hexagonal lithium peroxide by r²SCAN => coefficient of thermal expansion (CTE) in the a direction at 300 K 28.0 ×10⁻⁶ K⁻¹, thermal expansion coefficient along the b axis at 300 K 28.0 ×10⁻⁶ K⁻¹, coefficient of thermal expansion (CTE) in the c direction at 300 K 23.0 ×10⁻⁶ K⁻¹
CaCuO₂ in P4/mmm, No. 123 by r²SCAN => coefficient of thermal expansion (CTE) in the a direction at 300 K 8.1 ×10⁻⁶ K⁻¹, thermal expansion coefficient along the b axis at 300 K 8.1 ×10⁻⁶ K⁻¹, coefficient of thermal expansion (CTE) in the c direction at 300 K 25.0 ×10⁻⁶ K⁻¹
BaGd₂O₄ in Pnma, No. 62 by r²SCAN => coefficient of thermal expansion (CTE) in the a direction at 300 K 13.3 ×10⁻⁶ K⁻¹, thermal expansion coefficient along the b axis at 300 K 8.6 ×10⁻⁶ K⁻¹, coefficient of thermal expansion (CTE) in the c direction at 300 K 8.5 ×10⁻⁶ K⁻¹
AsBePSi in Cc, No. 9 by r²SCAN => coefficient of thermal expansion (CTE) in the a direction at 300 K 5.0 ×10⁻⁶ K⁻¹, thermal expansion coefficient along the b axis at 300 K 5.0 ×10⁻⁶ K⁻¹, coefficient of thermal expansion (CTE) in the c direction at 300 K 4.9 ×10⁻⁶ K⁻¹
AlB₂Fe₂ MAB phase by r²SCAN => coefficient of thermal expansion (CTE) in the a direction at 300 K 6.4 ×10⁻⁶ K⁻¹, thermal expansion coefficient along the b axis at 300 K 7.0 ×10⁻⁶ K⁻¹, coefficient of thermal expansion (CTE) in the c direction at 300 K 8.1 ×10⁻⁶ K⁻¹ [experiment: linear thermal expansion coefficient 13.5 10⁻⁶/K (polycrystal, 295 to 1348 K, dilatometry)]
manganese metasilicate clinopyroxene by r²SCAN+U => coefficient of thermal expansion (CTE) in the a direction at 300 K 3.3 ×10⁻⁶ K⁻¹, thermal expansion coefficient along the b axis at 300 K 11.1 ×10⁻⁶ K⁻¹, coefficient of thermal expansion (CTE) in the c direction at 300 K 9.4 ×10⁻⁶ K⁻¹
orthorhombic calcium metatantalate by r²SCAN => coefficient of thermal expansion (CTE) in the a direction at 300 K 3.6 ×10⁻⁶ K⁻¹, thermal expansion coefficient along the b axis at 300 K 8.9 ×10⁻⁶ K⁻¹, coefficient of thermal expansion (CTE) in the c direction at 300 K 11.8 ×10⁻⁶ K⁻¹
LaO₁₂Y₇ in C2/c, No. 15 by r²SCAN => coefficient of thermal expansion (CTE) in the a direction at 300 K 6.4 ×10⁻⁶ K⁻¹, thermal expansion coefficient along the b axis at 300 K 6.3 ×10⁻⁶ K⁻¹, coefficient of thermal expansion (CTE) in the c direction at 300 K 6.7 ×10⁻⁶ K⁻¹